Simulation summary

According to r2SCAN meta-GGA, WC-type ZrTe has a lowest zone-center optical phonon frequency (negative if imaginary) of 197.6 1/cm.
According to MACE-MPA-0 (machine-learned potential), Mn4Al3Si (space group P4/mmm) (remark: doubtful: it relaxed to a cell whose proportions differ from the given one's by over 8%) has a lowest zone-center optical phonon frequency (negative if imaginary) of 99.73 1/cm.
According to r2SCAN+rVV10, K2As3 (space group Fmmm, #69) has an incompressibility of 18 GPa.
According to r2SCAN meta-GGA, the (101) surface of La4Sn2O (space group I4/mmm) (ending in La over Sn) has a work function φ of 2.54 eV.
According to r2SCAN+U, FeNbF6 (space group P-1, #2) has a shear elastic modulus of 16.7 GPa, a tensile modulus of 36.7 GPa, a Poisson's ratio ν of 0.10, a mass density of 3.82 g/cm^3, a bulk modulus under hydrostatic loading of 10.4 GPa and an A_U of 5.8.
According to r2SCAN meta-GGA, Na6ZnO4 (space group P63mc, #186) has an E_g (r2SCAN, no SOC) of 2.21 eV.
At the r2SCAN+rVV10 level, C13H12Br2N4OZn (space group P-1, #2) shows a ΔE_hull of 232 meV per atom, an E_coh per atom of 4.85 eV atom⁻¹ and a mass density of 2.15 g/cm^3.
According to r2SCAN+rVV10, SrSnF4 (space group P4/nmm) has an avg. Bader vol. (Sr) of 16.4 Å³, an avg. Bader vol. (Sn) of 22.5 Å³ and an avg. Bader vol. (F) of 13.3 Å³.
According to r2SCAN with spin–orbit coupling, RhBO3 (space group R-3c, #167) (remark: The undoped crystal's own electrons and holes change the coefficient by 10 μV/K or more up to 10¹⁸ per cm³ at 900 K, and the second set's often at heavier doping and lower temperature too. Those values hang on the gap, and on giving electrons and holes the same relaxation time. r2SCAN usually makes a gap too narrow. HSE06 gives these bands a gap of 3.13 eV) has an intrinsic Seebeck coefficient at 900 K with DOS scattering of -674 uV/K.
At the r2SCAN+rVV10 level, C11H18N2O3S2 (space group P-1, #2) shows an enthalpy of formation of -0.25 eV atom⁻¹.
According to r2SCAN+rVV10 with HSE06 band edges, the point defect Ni_Mo in 2H-MoS2 (space group P63/mmc, #194) has a ZPL position for electron capture by a center of charge 0 of 0.88 eV, a Franck–Condon shift for electron capture at charge 0 of 0.06 eV, a luminescence peak if a centre of charge 0 captures an electron radiatively of 0.82 eV and a photoluminescence linewidth at 300 K for recombination of a conduction-band electron with the defect in charge state 0 of 0.13 eV.
According to r2SCAN+rVV10, PtV2Se6 (space group C2/m) has an enthalpy of formation of -0.69 eV atom⁻¹.
According to r2SCAN+U, Li2Co(PO4)F (space group Pnma) has a number of 2p electrons per fluorine atom in filled states of 5.8 and a barycentre of the filled part of the F 2p band referenced to the valence band edge E_v of -3.86 eV.
According to r2SCAN with HSE06 band edges, Mo on V's site in Mg2VN3 (space group Cmc21) (remark: further charges may be stable) has a number of unpaired electrons (q = +1) of 0.00 and a number of unpaired electrons (q = 0) of 1.
According to r2SCAN meta-GGA, Y2Pt3Cu (space group P63/mmc, #194) has a lightness in the CIE L*a*b* color space of 80, an a* (CIELAB colour) of -1, a CIELAB b* of -4 and a CIE 1976 a,b chroma of 4.
At the r2SCAN meta-GGA level, NaNpO2(OH)2 (space group P212121) shows an elastic tensor component C11 of 68.6 GPa, an elastic tensor component C12 of 38.8 GPa, an elastic tensor component C13 of 49.7 GPa, an elastic tensor component C22 of 132 GPa, an elastic tensor component C23 of 24.3 GPa and an elastic tensor component C33 of 78.9 GPa.
According to r2SCAN+rVV10 with HSE06 band edges, a film of Ni(001) on berlinite-type GaPO4(01−12) has a Schottky barrier to the conduction band of 1.57 eV.
According to HSE06+D3(BJ), 3R-MoSSe (space group R3m, #160) (+1.5% (0001) biaxial strain, out-of-plane dimension fixed) has a computed min. direct gap of 1.856 eV.
At the r2SCAN+rVV10 level, C12H14N4O2 (space group P21/c, #14) shows a mean atomic volume of 8.5 Å3/atom. In experiments on C12H14N4O2 (P21/c), the volume is 9.33 Å³/atom (288 K, diffraction).
According to HSE06 hybrid DFT, PtSeO3 (space group P21/m) has a computed minimum direct band gap of 3.49 eV, a computed electronic band gap E_g with SOC included of 3.17 eV and a computed direct band gap with SOC of 3.32 eV.
At the r2SCAN+rVV10 shifted to the HSE06 gap level, C7H4BrN3O2 (space group P21/c, #14) shows a computed onset–gap separation (E_onset − E_gap) of 0.00 eV, an absorption threshold for vertical transitions at α = 10 μm⁻¹ of 2.63 eV, an optical absorption coefficient for vertical transitions at a wavelength of 589 nm of 0.00 per μm and an ideal solar cell efficiency η (thickness L = 0.5 μm, direct absorption) of 11.3 %.
According to HSE06 with spin–orbit coupling, β-BaZn2As2 (space group I4/mmm) has an intrinsic a-axis conductivity normalised by the relaxation time τ at 300 K of 0.0053 ×10¹⁸ per Ω m s, an intrinsic a-axis conductivity normalised by the relaxation time τ at 600 K of 0.20 ×10¹⁸ per Ω m s, an intrinsic a-axis conductivity normalised by the relaxation time τ at 900 K of 0.93 ×10¹⁸ per Ω m s, a c-axis electrical conductivity per relaxation time σ/τ of the undoped material at 300 K of 0.0067 ×10¹⁸ per Ω m s, a c-axis electrical conductivity per relaxation time σ/τ of the undoped material at 600 K of 0.22 ×10¹⁸ per Ω m s and a c-axis electrical conductivity per relaxation time σ/τ of the undoped material at 900 K of 0.81 ×10¹⁸ per Ω m s.
According to r2SCAN meta-GGA, ZrAu9 (space group C2/m, #12) has an incompressibility of 153 GPa.
According to r2SCAN+rVV10 with HSE06 band edges, a RbO(001) (Immm)/AgAlSe2(101) (I-42d) junction has a hole barrier from the film into the substrate of 1.22 eV and an electron barrier from the substrate into the film of 2.41 eV.